First-principles data

Task: estimate the TM result for tetragonal Ti$_2$Ag (I4/mmm, tetragonal) (-1.5% [001] uniaxial strain).
Answer: volume 16.8 Å³/atom

Q: What does r²SCAN give for monoclinic Cr$_2$N (P2$_1$/c, monoclinic)?
A: The volume is 10.5 Å³/atom.
Experiment gives Cr2N (P-31m) a volume of 9.97 Å³/atom (diffraction).

Q: What does MACE-MPA-0 (machine-learned potential) give for tetragonal KCuIn$_2$Se$_4$ (I$\bar{4}$2m, tetragonal)?
A: The volume is 30.6 Å³/atom.

Task: estimate the HSE06 result for tetragonal HfPd (P4/nmm, tetragonal).
Answer: volume 18.3 Å³/atom

Q: What does vdW-DF2 give for trigonal Y$_2$Pt$_3$PdAl$_2$ (P3m1, trigonal)?
A: The volume is 20.4 Å³/atom.

Q: What does r2SCAN-L give for monoclinic Tl$_2$Hg$_3$S$_4$ (C2/c, monoclinic)?
A: The volume is 27.5 Å³/atom.
When Tl2Hg3S4 (C2/c) is measured, the volume is 25.07 Å³/atom (293 K, diffraction).

Task: estimate the r²SCAN result for tetragonal Ba$_2$NiPdN (P4/mmm, tetragonal).
Answer: volume 23.0 Å³/atom

Q: What does PBEsol give for defect chalcopyrite CdIn$_2$Te$_4$?
A: The volume is 34.5 Å³/atom.
As measured, it has a volume of 34.10 Å³/atom (diffraction).

Q: What does r²SCAN give for orthorhombic Sc$_7$Pd$_2$Se$_2$ (Imm2, orthorhombic)?
A: The volume is 20.7 Å³/atom.

Task: estimate the r2SCANh result for Mg15GeSe8S8 (Fmm2).
Answer: volume 24.6 Å³/atom

Task: estimate the HSE06 result for AlInGa2N2As2 (Pm) (+1.5% biaxial strain in the (001) plane).
Answer: volume 17.6 Å³/atom

Q: What does r2SCAN+rVV10 give for rhombohedral Ca$_2$LaZn$_2$Ge$_2$ (R$\bar{3}$m, rhombohedral)?
A: The volume is 26.0 Å³/atom.